Simulation summary

- Cu6 K1 Se6 (Fmmm): r²SCAN atomic volume 24 Å³/atom
- O9 Pb3 Ti2 Zr1 (P4mm), +2% (001) biaxial strain: PBEsol atomic volume 13 Å³/atom
- B7 Gd2 Ir11 (Pm): r²SCAN atomic volume 13 Å³/atom
- F8 Pb1 Zr1 (P-1): r2SCAN+rVV10 atomic volume 12 Å³/atom
- Au1 Ba2 H4 (I4/mmm): r²SCAN atomic volume 19 Å³/atom
- rock-salt ZrN (Fm-3m), at 5 GPa: PET-OMAD-S (machine-learned potential) atomic volume 12 Å³/atom [lab value: ZrN (Fm-3m) at ambient pressure: volume = 11.99 Å³/atom (diffraction)]
- silane (I-43m): PBE atomic volume 19 Å³/atom
- ordered In0.25Ga0.5Al0.25P (I-42m): PET-OMat-S (machine-learned potential) atomic volume 22 Å³/atom
- rhodium: GFN1-xTB (tight binding) atomic volume 14 Å³/atom [lab value: volume = 13.75 Å³/atom (diffraction)]
- Ge1 Si5 (P3m1): rSCAN atomic volume 21 Å³/atom
- Ca1 Ga2 P2 (P6_3/mmc): r2SCAN+rVV10 atomic volume 21 Å³/atom
- ordered Ga0.5Al0.5N (R3m), -1.6% (0001) biaxial strain: PET-MAD-S 1.6 (machine-learned potential) atomic volume 11 Å³/atom